{"compound": "KBr3", "space_group": "P-1", "system": "(110) surface, 10.9 Å film", "method": "HSE12", "conduction band minimum below the vacuum level [eV]": 4.2}
{"compound": "monoclinic La₂NiGa", "space_group": "P2₁/m", "method": "r2SCAN meta-GGA", "unscreened intraband plasma energy [eV]": 2.36, "lowest bare plasma energy over all polarisations [eV]": 1.71, "first (lowest) plasmon energy [eV]": 12.15, "negative of the ratio of the real to the imaginary part of the permittivity at 633 nm": 0.11, "solar absorptance of an opaque sample [%]": 41, "fraction of daylight transmitted by a 10-nm-thick film [%]": 25}
{"compound": "GaAl2As3", "space_group": "P3m1", "system": "+0.8% biaxial strain in the (11-20) plane", "method": "DFT (PBEsol)", "lowest Γ-point phonon frequency excluding acoustic modes (imaginary reported as negative) [cm⁻¹]": 58.34, "directionally averaged lattice thermal conductivity κ_L at 300 K [W/m-K]": 34.94, "basal-plane (⊥ c) lattice thermal conductivity at T = 300 K [W/m-K]": 38.59, "c-axis lattice thermal conductivity at 300 K [W/m-K]": 27.63, "isotopically pure lattice thermal conductivity κ_pure at 300 K, averaged over x, y and z [W/m-K]": 35.23}
{"compound": "beta-TaON", "space_group": "P2₁/c", "system": "sulfur substituting for nitrogen", "method": "r²SCAN with HSE06 band edges", "remark": "further charges may be stable", "no. of unpaired e⁻ (charge +1)": 0.00, "no. of unpaired e⁻ (charge 0)": 1}
{"compound": "trigonal BaCa₂MgSi₂O₈", "space_group": "P3̄", "method": "a hybrid's calculation of manganese's light (HSE06 ΔSCF on r²SCAN+U's structure, scaled to measurement)", "photon energy of Mn(II) emission [eV]": 1.894}
{"compound": "monoclinic Sr₂Ge₃O₈", "space_group": "P2₁/c", "method": "r2SCAN meta-GGA", "m*_DOS (electrons) [m₀]": 0.46, "CB effective density of states at 300 K [cm^-3]": 7.8e+18, "energy of the next conduction band above the lowest one [eV]": 0.69, "effective hole mass [m₀]": 26, "valence band DOS mass [m₀]": 16, "effective valence band density of states (300 K) [cm^-3]": 1.6e+21}
{"compound": "monoclinic CaAl₂O₄", "space_group": "P2₁/m", "system": "platinum substituting for aluminum (site 2 of 2), 12.5% Pt doping", "method": "DFT (PBEsol)", "calculated maximum gap around the Fermi energy [eV]": 1.598, "calculated electronic gap between occupied and empty levels [eV]": 0.599}
{"compound": "tetragonal ScZrV₂Sb₂", "space_group": "I4mm", "method": "DFT (PBEsol)", "lowest Γ-point phonon frequency excluding acoustic modes (imaginary reported as negative) [cm⁻¹]": 100.0}
{"compound": "trigonal CuGaTe₂", "space_group": "P3m1", "system": "electrons as charge carriers", "method": "r²SCAN + spin-orbit coupling", "remark": "The undoped crystal's own electrons and holes change the coefficient by 10 μV/K or more up to 10²⁰ per cm³ at 300 K, up to 10²¹ at 600 K and up to 10²¹ at 900 K, and the second set's often at heavier doping and lower temperature too. Those values hang on the overlap, and on giving electrons and holes the same relaxation time. r2SCAN can close a real gap", "thermopower S with 1e+18 carriers/cm³ at 300 K [μV K⁻¹]": -43, "thermopower S with 1e+19 carriers/cm³ at 300 K [μV K⁻¹]": -45, "thermopower S with 1e+20 carriers/cm³ at 300 K [μV K⁻¹]": -55, "thermopower S with 1e+21 carriers/cm³ at 300 K [μV K⁻¹]": -54}
{"compound": "Sr2Rh3Si", "space_group": "R-3m", "method": "r2SCAN meta-GGA", "E_form [eV atom⁻¹]": -0.6}
{"compound": "fcc Au", "method": "a learned potential, harmonic, on a structure that the potential relaxed and DFT didn't", "MLIP-predicted frequency of the softest cell-doubling mode (negative for an unstable mode) [cm⁻¹]": 64, "most negative phonon frequency (MLIP, 0 if no imaginary modes) [cm⁻¹]": 0, "MLIP maximum phonon frequency [cm⁻¹]": 159, "average phonon frequency from a machine-learning interatomic potential [cm⁻¹]": 96, "edge ratio ν_high/ν_low of the lowest-lying vibrational band gap predicted by an ML potential (1 for a gapless spectrum)": 1, "ZPE (MLIP) [meV/atom]": 17.8}
{"compound": "rhombohedral Ba₆MgZnO₈", "space_group": "R32", "method": "DFT (PBEsol)", "remark": "without LO-TO splitting", "highest Γ-point phonon frequency [cm⁻¹]": 635}